DFT results

At the r²SCAN level, cubic rubidium thallium zinc fluoride Rb4TlZn3F12 (Im-3m) shows a net moment of 0.00 μB/atom. According to HSE06+D3, tetragonal zirconium titanium oxide ZrTi3O8 (I-42d) has a net moment of 0.00 μB/atom. According to PBEsol, FeAl (Pm-3m) has a net moment of 0.34 μB/atom. At the r²SCAN level, CaSnO3 (Pnma) shows a net moment of 0.00 μB/atom. At the r²SCAN level, orthorhombic SrAg intermetallic (Pnma) shows a net moment of 0.00 μB/atom. According to LAK, rhombohedral cadmium manganese titanium oxide CdMn2TiO6 (R3) has a net moment of 0.80 μB/atom. According to PBEsol, rhombohedral manganese cobalt tin silicide Mn4Co8Sn3Si (R-3m) has a net moment of 1.25 μB/atom. According to PBEsol, Sc2V11Ni3 (P4/mmm) has a net moment of 0.00 μB/atom. According to PBEsol+SOC, rhombohedral barium osmium fluoride BaOsF6 (R-3m) has a net moment of 0.18 μB/atom. At the r²SCAN level, Gd3BiSn4O14 (R-3m) shows a net moment of 0.32 μB/atom. At the HSE06 level, KNiSbBr2Cl4 (C2) shows a net moment of 0.22 μB/atom. At the revPBE+D3 level, orthorhombic chrome carbide (Pnma) shows a net moment of 0.00 μB/atom. At the r2SCAN+rVV10 level, Cs4AcO4 (C2/m) shows a net moment of 0.00 μB/atom. At the r2SCAN+rVV10 level, Cr2WSe5 (P3m1) (remark: the magnetic order is undecided) shows a net moment of 0.75 μB/atom. At the HSE06 level, hexagonal plutonium monoantimonide (P6_3/mmc) shows a net moment of 2.51 μB/atom. When PuSb (Fm-3m) is measured, the net moment is 0.335 μB/atom (by magnetisation measurements). According to LDA, tetragonal Cr2RuIr5 intermetallic (I4/mmm) has a net moment of 0.23 μB/atom.